tetragonal Nb2VMo5 (space group I4/mmm, tetragonal) by r2SCAN (remark: metallic, and in good metals electrons carry most of the heat) => electronic contribution to the thermal conductivity at room temperature (Wiedemann–Franz law) 150 W/m-K, Pugh's ratio B/G 2.48, longitudinal sound velocity 6.27 km/s, shear sound velocity 3.21 km/s, average sound speed v_avg 3.60 km/s, Debye characteristic temperature 427 K, κL,min 1.1 W/m-K
orthorhombic Mn3Ir5 (space group Cmmm, orthorhombic) by r2SCAN (remark: metallic, and in good metals electrons carry most of the heat) => electronic thermal conductivity at room temperature from the Wiedemann–Franz law (PBEsol) 46 W/m-K, Pugh's ratio B/G 1.59, longitudinal sound velocity 5.19 km/s, shear sound velocity 3.04 km/s, average sound speed v_avg 3.37 km/s, Debye characteristic temperature 418 K, κL,min 1.1 W/m-K
monoclinic Co2Al9 (space group P21/c, monoclinic), temperature: 300 K by r2SCAN (remark: metallic, and in good metals electrons carry most of the heat; the lattice part leaves out scattering by electrons, so may be too high) => electronic contribution to the thermal conductivity at room temperature (Wiedemann–Franz law) 26 W/m-K, a-axis lattice thermal conductivity 4.6 W/m-K, lattice thermal conductivity along the b axis 4.0 W/m-K, lattice thermal conductivity along [001] 4.3 W/m-K
cubic Ti4As3 (space group I-43d, cubic) by r2SCAN (remark: metallic, and in good metals electrons carry most of the heat) => electronic contribution to the thermal conductivity at room temperature (Wiedemann–Franz law) 6.2 W/m-K, Pugh's ratio B/G 1.82, longitudinal sound velocity 6.31 km/s, shear sound velocity 3.55 km/s, average sound speed v_avg 3.95 km/s, Debye characteristic temperature 466 K, κL,min 1.2 W/m-K
orthorhombic YRhC2 (space group Amm2, orthorhombic) by r2SCAN (remark: metallic, and in good metals electrons carry most of the heat) => electronic contribution to the thermal conductivity at room temperature (Wiedemann–Franz law) 15 W/m-K, Pugh's ratio B/G 2.14, longitudinal sound velocity 6.26 km/s, shear sound velocity 3.36 km/s, average sound speed v_avg 3.75 km/s, Debye characteristic temperature 471 K, κL,min 1.3 W/m-K
hexagonal Ti2TaB6 (space group P6/mmm, hexagonal) by r2SCAN (remark: metallic, and in good metals electrons carry most of the heat) => electronic contribution to the thermal conductivity at room temperature (Wiedemann–Franz law) 140 W/m-K, Pugh's ratio B/G 1.09, longitudinal sound velocity 9.29 km/s, shear sound velocity 5.97 km/s, average sound speed v_avg 6.56 km/s, Debye characteristic temperature 949 K, κL,min 2.8 W/m-K
orthorhombic SrPtSb2 (space group Cmcm, orthorhombic) by r2SCAN+rVV10 (remark: metallic, and in good metals electrons carry most of the heat) => electronic part of the thermal conductivity (WF law, r2SCAN, 300 K) 19 W/m-K, Pugh's ratio B/G 3.01, longitudinal sound velocity 3.53 km/s, shear sound velocity 1.69 km/s, average sound speed v_avg 1.90 km/s, Debye characteristic temperature 190 K, κL,min 0.43 W/m-K
MgRh3In2 (space group P-3m1) by r2SCAN (remark: metallic, and in good metals electrons carry most of the heat) => electronic thermal conductivity at room temperature from the Wiedemann–Franz law (PBEsol) 160 W/m-K, Pugh's ratio B/G 2.03, longitudinal sound velocity 5.20 km/s, shear sound velocity 2.83 km/s, average sound speed v_avg 3.16 km/s, Debye characteristic temperature 374 K, κL,min 0.96 W/m-K
trigonal LaAlSi2 (space group P-3m1, trigonal) by r2SCAN (remark: metallic, and in good metals electrons carry most of the heat) => electronic contribution to the thermal conductivity at room temperature (Wiedemann–Franz law) 25 W/m-K, Pugh's ratio B/G 1.91, longitudinal sound velocity 5.61 km/s, shear sound velocity 3.12 km/s, average sound speed v_avg 3.47 km/s, Debye characteristic temperature 370 K, κL,min 0.85 W/m-K
tetragonal yttrium nickel borocarbide (space group I4/mmm, tetragonal) by r2SCAN (remark: metallic, and in good metals electrons carry most of the heat) => electronic contribution to the thermal conductivity at room temperature (Wiedemann–Franz law) 22 W/m-K, Pugh's ratio B/G 2.38, longitudinal sound velocity 7.00 km/s, shear sound velocity 3.63 km/s, average sound speed v_avg 4.07 km/s, Debye characteristic temperature 549 K, κL,min 1.6 W/m-K; vs experimental value: Debye temperature = 501 K (single crystal, 77 K, from elastic constants, from ultrasonic single-crystal elastic constants)
hexagonal Ag2Al (space group P-62m, hexagonal) by r2SCAN (remark: metallic, and in good metals electrons carry most of the heat) => electronic contribution to the thermal conductivity at room temperature (Wiedemann–Franz law) 100 W/m-K, Pugh's ratio B/G 2.70, longitudinal sound velocity 4.46 km/s, shear sound velocity 2.22 km/s, average sound speed v_avg 2.49 km/s, Debye characteristic temperature 291 K, κL,min 0.77 W/m-K
monoclinic LaNi2In2 (space group C2/m, monoclinic) by r2SCAN (remark: metallic, and in good metals electrons carry most of the heat) => electronic contribution to the thermal conductivity at room temperature (Wiedemann–Franz law) 29 W/m-K, Pugh's ratio B/G 2.62, longitudinal sound velocity 4.01 km/s, shear sound velocity 2.01 km/s, average sound speed v_avg 2.26 km/s, Debye characteristic temperature 246 K, κL,min 0.60 W/m-K
Pd3Pt5 (space group R-3m) by r2SCAN (remark: metallic, and in good metals electrons carry most of the heat) => electronic contribution to the thermal conductivity at room temperature (Wiedemann–Franz law) 60 W/m-K, Pugh's ratio B/G 3.59, longitudinal sound velocity 4.26 km/s, shear sound velocity 1.92 km/s, average sound speed v_avg 2.17 km/s, Debye characteristic temperature 261 K, κL,min 0.74 W/m-K
YCu8In3 (space group R3m) by r2SCAN (remark: metallic, and in good metals electrons carry most of the heat) => electronic contribution to the thermal conductivity at room temperature (Wiedemann–Franz law) 49 W/m-K, Pugh's ratio B/G 2.23, longitudinal sound velocity 4.63 km/s, shear sound velocity 2.45 km/s, average sound speed v_avg 2.74 km/s, Debye characteristic temperature 330 K, κL,min 0.87 W/m-K
tetragonal NaAlSi (space group P4/nmm, tetragonal) by r2SCAN (remark: metallic, and in good metals electrons carry most of the heat) => electronic contribution to the thermal conductivity at room temperature (Wiedemann–Franz law) 5.1 W/m-K, Pugh's ratio B/G 1.59, longitudinal sound velocity 6.23 km/s, shear sound velocity 3.65 km/s, average sound speed v_avg 4.04 km/s, Debye characteristic temperature 439 K, κL,min 1.0 W/m-K; vs experimental value: Debye temperature = 385 K (tetragonal anti-PbFCl type, calorimetric, low-temperature heat capacity)
tetragonal TaCuAl2 (space group P4/mmm, tetragonal) by r2SCAN (remark: metallic, and in good metals electrons carry most of the heat) => electronic contribution to the thermal conductivity at room temperature (Wiedemann–Franz law) 98 W/m-K, Pugh's ratio B/G 1.58, longitudinal sound velocity 5.82 km/s, shear sound velocity 3.41 km/s, average sound speed v_avg 3.78 km/s, Debye characteristic temperature 460 K, κL,min 1.2 W/m-K
monoclinic Ba3Zn2Si4 (space group C2/m, monoclinic) by r2SCAN (remark: metallic, and in good metals electrons carry most of the heat) => electronic contribution to the thermal conductivity at room temperature (Wiedemann–Franz law) 8.6 W/m-K, Pugh's ratio B/G 1.28, longitudinal sound velocity 4.86 km/s, shear sound velocity 3.01 km/s, average sound speed v_avg 3.31 km/s, Debye characteristic temperature 332 K, κL,min 0.69 W/m-K
monoclinic Sr2AuIn3 (space group Cm, monoclinic) by r2SCAN (remark: metallic, and in good metals electrons carry most of the heat) => electronic contribution to the thermal conductivity at room temperature (Wiedemann–Franz law) 16 W/m-K, Pugh's ratio B/G 1.86, longitudinal sound velocity 3.36 km/s, shear sound velocity 1.88 km/s, average sound speed v_avg 2.09 km/s, Debye characteristic temperature 205 K, κL,min 0.43 W/m-K
orthorhombic Ca3Ga5 (space group Cmcm, orthorhombic) by r2SCAN (remark: metallic, and in good metals electrons carry most of the heat) => electronic contribution to the thermal conductivity at room temperature (Wiedemann–Franz law) 22 W/m-K, Pugh's ratio B/G 1.33, longitudinal sound velocity 4.91 km/s, shear sound velocity 3.01 km/s, average sound speed v_avg 3.32 km/s, Debye characteristic temperature 352 K, κL,min 0.77 W/m-K
hexagonal Ti6NiAs2 (space group P-62m, hexagonal) by r2SCAN (remark: metallic, and in good metals electrons carry most of the heat) => electronic contribution to the thermal conductivity at room temperature (Wiedemann–Franz law) 12 W/m-K, Pugh's ratio B/G 1.74, longitudinal sound velocity 6.69 km/s, shear sound velocity 3.81 km/s, average sound speed v_avg 4.24 km/s, Debye characteristic temperature 505 K, κL,min 1.3 W/m-K
monoclinic Sr3Pd2P4 (space group C2/m, monoclinic) by r2SCAN (remark: metallic, and in good metals electrons carry most of the heat) => electronic contribution to the thermal conductivity at room temperature (Wiedemann–Franz law) 8.7 W/m-K, Pugh's ratio B/G 1.73, longitudinal sound velocity 5.10 km/s, shear sound velocity 2.91 km/s, average sound speed v_avg 3.24 km/s, Debye characteristic temperature 346 K, κL,min 0.78 W/m-K
monoclinic Hf3ZrN (space group Cm, monoclinic) by r2SCAN (remark: metallic, and in good metals electrons carry most of the heat) => electronic thermal conductivity at room temperature from the Wiedemann–Franz law (PBEsol) 7.0 W/m-K, Pugh's ratio B/G 1.93, longitudinal sound velocity 4.52 km/s, shear sound velocity 2.50 km/s, average sound speed v_avg 2.79 km/s, Debye characteristic temperature 312 K, κL,min 0.75 W/m-K
orthorhombic RuIr (space group Pmma, orthorhombic) by r2SCAN (remark: metallic, and in good metals electrons carry most of the heat) => electronic contribution to the thermal conductivity at room temperature (Wiedemann–Franz law) 90 W/m-K, Pugh's ratio B/G 2.07, longitudinal sound velocity 5.81 km/s, shear sound velocity 3.15 km/s, average sound speed v_avg 3.52 km/s, Debye characteristic temperature 436 K, κL,min 1.2 W/m-K
trigonal YMgAlGe2 (space group P3m1, trigonal) by r2SCAN (remark: metallic, and in good metals electrons carry most of the heat) => electronic contribution to the thermal conductivity at room temperature (Wiedemann–Franz law) 12 W/m-K, Pugh's ratio B/G 1.38, longitudinal sound velocity 5.70 km/s, shear sound velocity 3.46 km/s, average sound speed v_avg 3.82 km/s, Debye characteristic temperature 408 K, κL,min 0.90 W/m-K
orthorhombic SrMgZn2Ga (space group Imm2, orthorhombic) by r2SCAN (remark: metallic, and in good metals electrons carry most of the heat) => electronic contribution to the thermal conductivity at room temperature (Wiedemann–Franz law) 38 W/m-K, Pugh's ratio B/G 1.98, longitudinal sound velocity 4.14 km/s, shear sound velocity 2.28 km/s, average sound speed v_avg 2.54 km/s, Debye characteristic temperature 270 K, κL,min 0.62 W/m-K
tetragonal CaRh2Ge2 (space group I4/mmm, tetragonal) by r2SCAN (remark: metallic, and in good metals electrons carry most of the heat) => electronic contribution to the thermal conductivity at room temperature (Wiedemann–Franz law) 56 W/m-K, Pugh's ratio B/G 1.78, longitudinal sound velocity 5.20 km/s, shear sound velocity 2.95 km/s, average sound speed v_avg 3.28 km/s, Debye characteristic temperature 373 K, κL,min 0.90 W/m-K
orthorhombic Sc3AgS (space group Pnma, orthorhombic) by Boltzmann equation in the hybrid HSE06 (remark: without scattering by electrons; metallic, and in good metals electrons carry most of the heat; the lattice part leaves out scattering by electrons, so may be too high) => electronic part of the thermal conductivity (WF law, r2SCAN, 300 K) 7.60 W/m-K, ratio of the largest to the smallest principal lattice thermal conductivity at room temperature calculated with the HSE06 hybrid functional 1.92, smallest principal value of the lattice thermal conductivity tensor at room temperature (HSE06) 2.19 W/m-K, average κL at room temperature (HSE06, BTE) 3.06 W/m-K
NdCoAl4 (space group Pmma) by r2SCAN (remark: metallic, and in good metals electrons carry most of the heat) => electronic contribution to the thermal conductivity at room temperature (Wiedemann–Franz law) 11 W/m-K, Pugh's ratio B/G 1.36, longitudinal sound velocity 6.28 km/s, shear sound velocity 3.83 km/s, average sound speed v_avg 4.23 km/s, Debye characteristic temperature 485 K, κL,min 1.1 W/m-K
orthorhombic TiVP (space group Pnma, orthorhombic) by r2SCAN (remark: metallic, and in good metals electrons carry most of the heat) => electronic thermal conductivity at room temperature from the Wiedemann–Franz law (PBEsol) 22 W/m-K, Pugh's ratio B/G 1.56, longitudinal sound velocity 8.26 km/s, shear sound velocity 4.85 km/s, average sound speed v_avg 5.38 km/s, Debye characteristic temperature 673 K, κL,min 1.8 W/m-K
orthorhombic La2Ir2Cu (space group Immm, orthorhombic) by r2SCAN (remark: metallic, and in good metals electrons carry most of the heat) => electronic contribution to the thermal conductivity at room temperature (Wiedemann–Franz law) 17 W/m-K, Pugh's ratio B/G 4.74, longitudinal sound velocity 3.56 km/s, shear sound velocity 1.44 km/s, average sound speed v_avg 1.64 km/s, Debye characteristic temperature 175 K, κL,min 0.47 W/m-K
rhombohedral V2RhC (space group R3m, rhombohedral) by r2SCAN (remark: metallic, and in good metals electrons carry most of the heat) => electronic contribution to the thermal conductivity at room temperature (Wiedemann–Franz law) 26 W/m-K, Pugh's ratio B/G 2.68, longitudinal sound velocity 6.95 km/s, shear sound velocity 3.47 km/s, average sound speed v_avg 3.89 km/s, Debye characteristic temperature 515 K, κL,min 1.5 W/m-K
tetragonal Rh3Al (space group I4/mmm, tetragonal) by r2SCAN (remark: metallic, and in good metals electrons carry most of the heat) => electronic contribution to the thermal conductivity at room temperature (Wiedemann–Franz law) 20 W/m-K, Pugh's ratio B/G 2.28, longitudinal sound velocity 6.12 km/s, shear sound velocity 3.22 km/s, average sound speed v_avg 3.60 km/s, Debye characteristic temperature 448 K, κL,min 1.2 W/m-K